First-principles data

DFT (r2SCAN) predicts that a randomly mixed alloy of Cu₀.₆₃₃Ag₀.₃₆₇GaO₂ in No. 166 has a mixing energy of 12.6 meV per atom, a regular solution parameter Ω of 0.216 eV per shared site, a D_calc of 6.68 g cm⁻³ and a (V − V_Vegard)/V_Vegard of -0.1 %.
hybrid DFT (HSE06) gives DyVO₄ in No. 36 (remark: 4f levels left out) a computed minimum vertical gap between the valence and conduction bands of 3.69 eV. In experiments on DyVO4 (I41/amd), the optical gap is 3.72 eV (roughly, at an unstated temperature, by diffuse reflectance, on a polycrystal).
DFT (r2SCAN) predicts that scheelite-type NaIO₄ (absolute temperature 300 K) has a median phonon MFP for thermal transport of 5.3 nm, a median phonon group velocity (heat-carrying modes) of 1.9 km/s and a median phonon lifetime (heat-carrying modes) of 2.7 ps.
DFT (r2SCAN) gives Fe₂GeP in No. 14 an elastic tensor component C46 of 6.3 GPa.
MACE-MPA-0 (machine-learned potential) predicts that Mg₃AlGaSe₆ in No. 160 (remark: without LO-TO splitting) has a highest Γ-point phonon frequency of 332 cm-1.
DFT (r2SCAN) predicts that Sr2MgZn2 in P4/mbm has an absolute value of eQV_zz/h at the magnesium nucleus of 3.93 MHz, a highest Mg NQR frequency of 1.18 MHz, an EFG V_zz (Zn) of 3.47 ×10²¹ V/m², a η_Q(Zn) of 0.53, an absolute value of eQV_zz/h at the zinc nucleus of 10.2 MHz and a highest Zn NQR frequency of 2.93 MHz.
BEEF-vdW, with its ensemble's spread predicts that B2 TiCo in Pm-3m has a heat of formation of -0.39 eV per atom. In the lab, it shows a formation enthalpy of -82.6 kJ/mol (298 K, direct synthesis calorimetry).
DFT (r2SCAN) gives U₂V₂O₁₁ in No. 14 a r2SCAN Boltzmann-transport lattice thermal conductivity κ_l along the best-conducting direction at room temperature of 1.68 W m-1 K-1.
r2SCAN+rVV10 gives MoTe₂ in No. 187 (remark: without LO-TO splitting) a highest Γ-point phonon frequency of 293 cm-1. When MoTe2 (P63/mmc) is measured, the highest zone-centre phonon is 290 cm⁻¹ (micro-Raman).
PBE0 predicts that Al₂Ga₃N₃As₂ in No. 5 (remark: doubtful: it includes the strain energy of another functional's geometry) has a mixing energy relative to Al₅N₃As₂ and Ga₅N₃As₂ in the C2 structure of -37.33 meV per atom.
DFT (r2SCAN) gives BaPd₄B(1 0 0) surface in No. 62 (outermost layer Pd, subsurface PdB) an outward relaxation of surface Pd atoms relative to the slab center of -0.04 Å.
DFT (r2SCAN) predicts that Sc₃Cu₂Ga in No. 123 has an Im ε_inter at ħω = 3 eV of 10 and an Im ε_inter at ħω = 5 eV of 9.5.
DFT (r2SCAN) predicts that SrEr₂S₄ in No. 62 has a vibrational contribution to the free energy at 50 K of 32 meV per atom, a vibrational contribution to the free energy at 100 K of 29 meV per atom, a vibrational contribution to the free energy at 200 K of 10 meV per atom, a vibrational contribution to the free energy at 298 K of -19 meV per atom, a vibrational contribution to the free energy at 600 K of -151 meV per atom and a vibrational contribution to the free energy at 1000 K of -386 meV per atom.
DFT (r2SCAN) predicts that VCrRh in No. 129 has a V 3d partial density of states at the Fermi level per eV per V atom of 0.75, a Cr 3d partial density of states at the Fermi level per eV per Cr atom of 0.21 and a Rh 4d partial density of states at the Fermi level per eV per Rh atom of 0.66.
DFT (PBEsol) predicts that Na₂TlBiI₆ in No. 146 has an elastic stiffness coefficient c33 of 19.36 GPa, an elastic stiffness coefficient c44 of 6.20 GPa, a polycrystalline Poisson's ratio ν (Hill average) of 0.362, a longitudinal wave speed c_L in a polycrystal of 1.981 km/s, a v_t (polycrystal) of 0.922 km/s and an elastic Debye temperature θ_D of 89.84 K.
r2SCAN with spin–orbit coupling predicts that Ti₂CrCo in No. 123 has a spin magnetisation of 0.31 T.
DFT (r2SCAN) gives NbRh in No. 38 a heat of formation of -0.43 eV per atom.
DFT (r2SCAN) predicts that Y₂ZrPt₉ in No. 123 has a DOS at the Fermi level (SOC included) of 0.60 per eV per atom and a binding energy per atom relative to free atoms (SOC included) of 6.05 eV per atom.
TPSS gives AlGaSb₂O₈ in No. 8 (remark: doubtful: it includes the strain energy of another functional's geometry) a heat of formation of -1.82 eV per atom.
DFT (r2SCAN) predicts that FeNi₃ in No. 44 has a logarithmic derivative of the magnetic moment with respect to volume of 0.60 and a B of 204 GPa.
hybrid DFT (HSE06) predicts that CeZnMg in P63/mmc has a computed E_gap of 0.00 eV.
DFT (r2SCAN) gives BaCu₂Si in No. 63 a bare conduction-electron plasma energy E_p of 4.07 eV, a minimum principal-axis bare plasma energy ħω_p,min of 2.28 eV, a lowest plasmon frequency of 10.58 eV, a solar absorptance at zero transmittance of 48 %, a T_vis of a 10 nm film of 42 % and a spectral width of the hyperbolic regime of 0.00 eV.
DFT (r2SCAN) gives PbO₂ in No. 122 a D_calc of 6.29 g cm⁻³, a decomposition energy (negative if stable) of 377 meV per atom and a crystal binding energy relative to isolated atoms of 3.42 eV per atom. As measured, PbO2 (P42/mnm) has a cohesive energy of 3.34 eV per atom (heats of formation). As measured, PbO2 (β, P42/mnm) has a density of 9.63 g/cm³.
DFT (r2SCAN) gives the (201) surface of Mg2CoH5 in P4/nmm (ending in 2 H (out of CoH4) over half a plane of Mg, CoH2 (out of CoH4) and Mg2H2) a surface energy γ of 0.78 J m⁻².